DFT results

compound; symmetry; case; theory; average volume per atom [Å3/atom]; experiment
CsAu3; Pmmm, No. 47; -; r2SCAN; 34; -
K2MgC2O6; R-3m, No. 166; -; PBEsol; 12; -
BaAg2Sb2; I4/mmm, No. 139; -; r2SCAN+rVV10; 27; -
antiperovskite ZnCNi3; -; -; PBEsol; 10; -
BaCa3As2O; I4mm, No. 107; -; r2SCAN+rVV10; 25; -
ordered CdS0.6Se0.4; R3m, No. 160; under biaxial strain of -1% in the (0001) plane; PET-OMAD-S+D3(BJ) (machine-learned potential); 25; -
Co2NiPd; I-4; -; r2SCAN; 12; -
HfNiGe; F-43m, No. 216; under biaxial strain of -2.4% in the (001) plane; r2SCAN; 16; -
KLaS2; R-3m, No. 166; -; PBEsol; 28; volume 28.79 Å³/atom (300 K, diffraction)
rhombohedral LaAlO3; R-3c; +0.5% biaxial strain in the (0001) plane; PET-OMat-S (machine-learned potential); 11; unstrained LaAlO3 (R-3c): volume 11.05 Å³/atom (diffraction)
AlB2-type TaB2; -; -; PET-OMAD-S (machine-learned potential); 9; volume 8.81 Å³/atom (diffraction)
Li2SnGeO4; C2; -; r2SCAN; 12; -